- Mg₂CdZnS₄ [Pmn2₁], temperature: 300: Boltzmann equation in r2SCAN+rVV10 Tr(κ_L)/3 at room temperature from DFT (r2SCAN) and the Boltzmann transport equation 7.74 W/m·K, minimum over directions of the lattice thermal conductivity κ_l at room temperature from r2SCAN Boltzmann transport 6.10 W/m·K, ratio of κ_L in the most conductive direction to that in the least conductive at room temperature (Boltzmann transport, r²SCAN) 1.53, mean fractional phonon linewidth ⟨Γ/ω⟩ at room temperature from vdW-corrected r²SCAN 1.3 %
- CuHg₂InTe₄ [I4̄2m], temperature: 300: Boltzmann equation in r2SCAN (remark: without scattering by electrons) Tr(κ_L)/3 at room temperature from DFT (r2SCAN) and the Boltzmann transport equation 1.45 W/m·K, minimum over directions of the lattice thermal conductivity κ_l at room temperature from r2SCAN Boltzmann transport 1.09 W/m·K, ratio of κ_L in the most conductive direction to that in the least conductive at room temperature (Boltzmann transport, r²SCAN) 1.49
- ordered Mg₀.₅Cd₀.₅Cl₂ [R3̄m], temperature: 300: Boltzmann equation in r2SCAN+rVV10 Tr(κ_L)/3 at room temperature from DFT (r2SCAN) and the Boltzmann transport equation 3.50 W/m·K, lattice thermal conductivity along the least conductive direction at room temperature (dispersion-corrected r2SCAN) 0.63 W/m·K, ratio of κ_L in the most conductive direction to that in the least conductive at room temperature (Boltzmann transport, r²SCAN) 7.88, mean fractional phonon linewidth ⟨Γ/ω⟩ at room temperature from vdW-corrected r²SCAN 3.5 %, fraction of the phonon thermal conductivity carried by interband tunneling at room temperature (r2SCAN BTE) 4.73 %
- 1T-SnSe₂ [P3̄m1], temperature: 300: Boltzmann equation in r2SCAN+rVV10 Tr(κ_L)/3 at room temperature from DFT (r2SCAN) and the Boltzmann transport equation 6.98 W/m·K, minimum over directions of the lattice thermal conductivity κ_l at room temperature from r2SCAN Boltzmann transport 1.52 W/m·K, ratio of κ_L in the most conductive direction to that in the least conductive at room temperature (Boltzmann transport, r²SCAN) 6.40, mean relative phonon linewidth at room temperature (BTE, r2SCAN) 1.54 %, fraction of the phonon thermal conductivity carried by interband tunneling at room temperature (r2SCAN BTE) 1.07 %; vs experimental value: thermal conductivity 0.9 W/(m K) (single crystal, along c, 300 K, laser flash)
- Mg₂InSbN₄ [Pc], temperature: 300: Boltzmann equation in r2SCAN Tr(κ_L)/3 at room temperature from DFT (r2SCAN) and the Boltzmann transport equation 38.45 W/m·K, minimum over directions of the lattice thermal conductivity κ_l at room temperature from r2SCAN Boltzmann transport 36.06 W/m·K, ratio of κ_L in the most conductive direction to that in the least conductive at room temperature (Boltzmann transport, r²SCAN) 1.16, mean relative phonon linewidth at room temperature (BTE, r2SCAN) 0.43 %, fraction of the phonon thermal conductivity carried by interband tunneling at room temperature (r2SCAN BTE) 0.27 %
- TlMoF₄ [P2₁/c], temperature: 300: Boltzmann equation in r2SCAN (remark: without scattering by spins) Tr(κ_L)/3 at room temperature from DFT (r2SCAN) and the Boltzmann transport equation 0.46 W/m·K, minimum over directions of the lattice thermal conductivity κ_l at room temperature from r2SCAN Boltzmann transport 0.35 W/m·K, ratio of κ_L in the most conductive direction to that in the least conductive at room temperature (Boltzmann transport, r²SCAN) 1.49
- Ag2ZnSnTe4 [I-4], temperature: 300: Boltzmann equation in r2SCAN Tr(κ_L)/3 at room temperature from DFT (r2SCAN) and the Boltzmann transport equation 1.68 W/m·K, minimum over directions of the lattice thermal conductivity κ_l at room temperature from r2SCAN Boltzmann transport 1.65 W/m·K, ratio of κ_L in the most conductive direction to that in the least conductive at room temperature (Boltzmann transport, r²SCAN) 1.07, mean relative phonon linewidth at room temperature (BTE, r2SCAN) 3.83 %, fraction of the phonon thermal conductivity carried by interband tunneling at room temperature (r2SCAN BTE) 4.62 %
- Th₃Ni₃Bi₄ [I4̄3d], temperature: 300: Boltzmann equation in r2SCAN Tr(κ_L)/3 at room temperature from DFT (r2SCAN) and the Boltzmann transport equation 3.70 W/m·K, minimum over directions of the lattice thermal conductivity κ_l at room temperature from r2SCAN Boltzmann transport 3.70 W/m·K, ratio of κ_L in the most conductive direction to that in the least conductive at room temperature (Boltzmann transport, r²SCAN) 1.00, mean relative phonon linewidth at room temperature (BTE, r2SCAN) 0.75 %, fraction of the phonon thermal conductivity carried by interband tunneling at room temperature (r2SCAN BTE) 8.70 %